Tables give the first ionisation energy of Re as 7.83 eV.

The first ionisation energy of Os is 8.44 eV.